Compound  Symmetry  Case  Functional  Remark  Result  experiment
Ra4SbBr4  C2/m  -  r2SCAN+rVV10  -  Re(ε) at 633 nm 3.8; imaginary part of the dielectric constant at a wavelength of 633 nm 0.99  -
Cs-K-Na-Bi compound CsKNaBi  P-3m1  -  r2SCAN+rVV10  -  energy above the hull (EAH) 9 meV atom⁻¹; E_coh per atom 1.87 eV per atom; ρ 3.94 g/cm^3; SOC-corrected formation energy -0.521 eV per atom  -
V-Ni-Pt compound VNiPt  Pmmm  -  r2SCAN  -  V 3d electron count per atom (filled states) 3.9; barycentre of the filled part of the V 3d band referenced to the Fermi energy -2.18 eV; Ni 3d electron count per atom (filled states) 8.8; barycentre of the filled part of the Ni 3d band referenced to the Fermi energy -1.93 eV; Pt 5d electron count per atom (filled states) 8.9; barycentre of the filled part of the Pt 5d band referenced to the Fermi energy -4.27 eV  -
pyrochlore Dy₂Ti₂O₇  -  -  r2SCAN  4f levels left out  energy above the hull (EAH) 14 meV atom⁻¹; ρ 6.90 g/cm^3  density = 6870 kg/m³
Ti-Rh-Pt compound Ti₂RhPt₅  Pbam  -  r2SCAN  -  Re(ε) at 633 nm 16; imaginary part of the dielectric constant at a wavelength of 633 nm 43  -
mercury indium lead chloride (HgIn₂PbCl₄)  C2/m  -  PBE0+SOC  -  computed smallest direct gap 3.020 eV  -
InAsTe  Pnma  (001) surface  r2SCAN+rVV10  -  specific surface energy 0.18 J m⁻²  -
cesium silver copper sulfide (CsAgCu₂S₂)  C2/m  -  r2SCAN+rVV10  -  ΔH_f -0.56 eV per atom  -
bixbyite In2O3  Ia-3  Al on In's site next to Mo on In's site  r2SCAN  -  charge-state transition level (+3/+2) referenced to the VBM 1.13 eV; charge-state transition level (+2/+1) referenced to the VBM 1.80 eV  -
MgCdSe2  R3m  interstitial Cd, in the growth that favours it most  r2SCAN+rVV10 with HSE06 band edges  further charges may be stable  formation energy at the VBM for charge state 0 2.99 eV  -
M'-LuTaO₄  P2/c  nitrogen replacing oxygen, 4g (0.27, 0.43, -0.0), in the defect's most favourable growth limit  r2SCAN with HSE06 band edges  further charges may be stable  formation energy at the VBM for charge state +3 -2.81 eV; formation energy at the VBM for charge state +2 -1.25 eV; formation energy at the VBM for charge state +1 0.63 eV; formation energy at the VBM for charge state 0 2.39 eV; formation energy at the VBM for charge state -1 4.29 eV  -
CaSn(BO3)2  R-3  holes  HSE06 with spin–orbit coupling  -  peak relaxation-time-normalized power factor at 300 K 26 ×10¹⁰ W/(m K² s); peak relaxation-time-normalized power factor at 600 K 40 ×10¹⁰ W/(m K² s); peak relaxation-time-normalized power factor at 900 K 43 ×10¹⁰ W/(m K² s)  -
barium tin oxide (Ba₄Sn₃O₁₀)  I4/mmm  tin on the barium site, 4e site at (0, 0, 0.3), most favorable growth conditions for the defect  r2SCAN with HSE06 band edges  further charges may be stable  defect formation energy with E_F halfway between the VBM and CBM 0.75 eV  -
YAG (Y3Al5O12)  Ia-3d  Er on Y's site, in the growth that favours it most  r2SCAN with HSE06 band edges  -  formation energy at the VBM for charge state 0 0.11 eV  -
Ba-Sc-Bi compound Ba₃Sc₂Bi₄  C2/m  -  r2SCAN+rVV10  -  V_zz(Sc) -2.50 ×10²¹ V/m²; Sc quadrupolar asymmetry parameter η_Q 0.21; Sc quadrupolar coupling constant C_Q (absolute value) 13.3 MHz; highest ν_NQR(Sc) 2.84 MHz  -
Cu-In-Sn compound CuInSn₆  R-3  -  SG4  -  ΔH_f -0.01 eV per atom  -
Nb-Co-Zn compound NbCoZn₂  F-43m  -  r2SCAN  -  fraction of incident sunlight absorbed by an opaque specimen 41 %; visible light transmission (VLT) through a 10 nm film 14 %; mean imaginary part of the interband dielectric function from 800 to 2500 nm 37  -
Ca-Au-Ga compound Ca₂AuGa  P2₁/m  -  r2SCAN  -  ħω_p (intraband, unscreened) 3.86 eV; unscreened plasma energy (minimum over polarisation directions) 2.34 eV; lowest plasmon energy 11.13 eV; quasi-static Q_LSPR (−ε_1/ε_2) at 633 nm 0.97; fraction of incident sunlight absorbed by an opaque specimen 33 %; visible light transmission (VLT) through a 10 nm film 45 %  -
potassium magnesium chloride (KMg₂Cl₅)  Cmcm  -  r2SCAN  -  V/N 23.8 Å^3/atom  -
RuSi2O6  C2  -  r2SCAN  -  computed minimum direct energy gap 1.18 eV  -
Sr4Bi2O  P21/m  holes  HSE06 with spin–orbit coupling  -  (PF/τ)_max (300 K, abs(S) ≥ 100 μV/K) 2.7 ×10¹⁰ W/(m K² s)  -
In₃Al₂P₂As₃  R3m  -  LDA  doubtful: the gap is so narrow that the bands may be inverted  average electron effective mass 0.04 m₀  -
3R-AgInO₂  -  -3% (11-20) biaxial strain  HSE06  -  computed electronic band gap 1.72 eV  unstrained AgInO2 (3-layer polytype, R-3m): band gap = 2.05 eV (powder, diffuse reflectance)
Rb4IBr3  Cmmm  -  r2SCAN+rVV10  -  average Bader charge of Rb 0.83 e; average Bader charge of I -0.81 e; average Bader charge of Br -0.84 e  -